Q: What does HSE give for Ag2In2GeO6 (#12)?
A: The calculated energy band gap is 1.94 eV.

Q: What does r²SCAN give for EuNi5P3 (europium nickel phosphide) (#63)?
A: The cell volume per atom is 13.2 Å³/atom.

Q: What does r2SCAN+rVV10 give for the Ni3P(110)/Bi2Se3(0001) interface?
A: The minimum distance across the interface d_min is 2.35 Å and the interface dipole (ID) is 0.01 eV.

Measurements on ZnTe (F-43m) find a band gap of 2.26 eV and a band gap of 2.3 eV (bulk).
Task: estimate the HSE result for zinc-blende ZnTe.
Answer: calculated smallest valence-to-conduction band separation at the same k-point 2.30 eV and calculated Eg (with SOC) 1.99 eV

Q: What does r2SCAN+rVV10 give for Na3CePr2S6 (sodium cerium praseodymium sulfide) (#12) (remark: 4f levels left out)?
A: The distance to the convex hull is 0.0 meV/atom, the volumetric mass density is 3.86 g/cc and the net magnetisation (Pr-4f moments not included) is 1 μB per formula unit.

Task: estimate the r2SCAN+U result for Ti2V2O7 (titanium vanadium oxide) (#1).
Answer: distance to the convex hull 86 meV/atom and volumetric mass density 3.86 g/cc

Q: What does HSE give for Fe8SiO12 (P21/m)?
A: The largest magnitude of the magnetisation integrated over one Fe-centred atomic sphere is 3.94 μB and the largest magnitude of the magnetisation integrated over one O-centred atomic sphere is 0.12 μB.

Q: What does r²SCAN give for CaTaO2N (#26)?
A: The first-neighbor distance r(Ta–N) is 1.91 Å, the first-neighbor distance r(Ta–O) is 2.01 Å and the first-neighbor distance r(Ca–O) is 2.32 Å.

Q: What does r2SCAN+rVV10 give for GdInPo2 (#166)?
A: The ab-plane hole mass is 0.28 m₀ and the hole eff. mass (c direction) is 0.14 m₀.

Task: estimate the r²SCAN result for Sc2NbB5 (scandium niobium boride) (#63).
Answer: B0 218 GPa

Task: estimate the r²SCAN result for SnV3S6 (P63/mcm).
Answer: log-log slope of magnetic moment versus volume 3.07 and bulk modulus of elasticity 51.9 GPa

Task: estimate the HSE result for Bi25FeO39 (bismuth iron oxide) (#146).
Answer: calculated energy band gap 3.32 eV

Task: estimate the r²SCAN result for a neutral La vacancy (V_La) in La3IrO7 (lanthanum iridium oxide) (#63) (Wyckoff position 4a at (0, 0, 0), La-rich limit) (remark: Another defect let the crystal relax to a form that is 4 meV per atom lower, so the crystal is unstable at 0 K).
Answer: formation enthalpy 10.37 eV

Q: What does r²SCAN give for Y2Ga2Te (R-3m)?
A: The unscreened plasma frequency is 2.4 eV, the RMS Fermi speed is 0.59 ×10⁶ m/s, the total DOS at the Fermi level (both spins) is 0.15 per eV per atom, the EPC constant λ is 0.12, the transport electron-phonon coupling constant is 0.14 and the phonon energy ħω where cumulative λtr(ω) reaches λtr/2 is 19 meV.

Task: estimate the r²SCAN result for MgNi5P2 (magnesium nickel phosphide) (#71).
Answer: G-modulus 68.6 GPa, elastic modulus (E) 181 GPa, transverse contraction ratio 0.32, volumetric mass density 6.52 g/cc, bulk modulus of elasticity 161 GPa and universal anisotropy index A^U 0.52

Q: What does HSE give for a (110) slab of YCu7O12 (yttrium copper oxide) (#204) (half a layer of O termination above O, from the bulk band edges)?
A: The surface electron affinity (EA) is 5.04 eV.